Calculated properties

With DFT-r2SCAN, we obtain for Mn₃Sn (Pmmn) a magnetic moment of 0.78 μ_B/atom.

Calculations on MnFe₅GeGa (Amm2) with HSEsol yield a magnetic moment of 2.08 μ_B/atom.

Calculations on NiMnTi₂O₆ (R3) with r²SCAN+U yield a magnetic moment of 0.00 μ_B/atom.

Calculations on VICl (C2/m) with r²SCAN+U+rVV10 yield a magnetic moment of 0.00 μ_B/atom.

Calculations on Ni2Ir (Cmcm) with DFT-r2SCAN yield a magnetic moment of 0.66 μ_B/atom.

With r²SCAN+rVV10, we obtain for AcGaN (P4/nmm) a magnetic moment of 0.00 μ_B/atom.

With r²SCAN+U+rVV10, we obtain for Fr₂NiBr₅ (I4mm) a magnetic moment of 0.12 μ_B/atom.

Calculations on Li₂CdSiTe₄ (I4̄) with HSE06+D3 yield a magnetic moment of 0.00 μ_B/atom.

Calculations on Rb₃FeS₃ (Cmce) with r²SCAN+rVV10 yield a magnetic moment of 0.00 μ_B/atom.

Calculations on Ac₅GeTe₄ (I4/m) with r²SCAN+rVV10 yield a magnetic moment of 0.00 μ_B/atom.

With r²SCAN+U, we obtain for CuFeP₂O₇ (P1) a magnetic moment of 0.00 μ_B/atom.

Calculations on CaNi4P3 (Pnma) with DFT-r2SCAN yield a magnetic moment of 0.00 μ_B/atom.

Calculations on GdTeCl (P4/nmm) with DFT-HSE06 yield a magnetic moment of 2.33 μ_B/atom.

Calculations on NaCuUS₃ (Cmcm) with DFT-r2SCAN yield a magnetic moment of 0.33 μ_B/atom.

With r²SCAN+U, we obtain for FeF₄ (P2₁/c) a magnetic moment of 0.00 μ_B/atom.

With DFT-r2SCAN, we obtain for PdCoAu₆ (I4/mmm) a magnetic moment of 0.26 μ_B/atom.

With DFT-PBEsol, we obtain for ZrNb₃Fe₈ (P4̄m2) (remark: the magnetic order is undecided) a magnetic moment of 0.00 μ_B/atom.

With mTASK, we obtain for Ce₂PdIn₈ (P4/mmm) (+3% strain applied along the [100] axis) a magnetic moment of 0.20 μ_B/atom.

Calculations on Fe₄Ni₃Pt₄ (Immm) with DFT-r2SCAN yield a magnetic moment of 1.46 μ_B/atom.

Calculations on NbNF₂ (P2₁/c) with r²SCAN+rVV10 yield a magnetic moment of 0.00 μ_B/atom.

Calculations on Y2Co12P7 (P-6) with DFT-r2SCAN yield a magnetic moment of 0.44 μ_B/atom. As measured, it has a saturation moment per atom of 0.1762 μB (powder, 1.4 K, pulsed-field magnetisation up to 56 T).

With DFT-r2SCAN, we obtain for Rb2Eu(CO3)2 (R-3m) a magnetic moment of 0.64 μ_B/atom.

Calculations on D019 WCo₃ (P6₃/mmc) (under biaxial strain of +1.5% in the (101̄0) plane) with DFT-r2SCAN yield a magnetic moment of 0.47 μ_B/atom.

Calculations on Sc₃VO₆ (R3̄) with r²SCAN+U yield a magnetic moment of 0.20 μ_B/atom.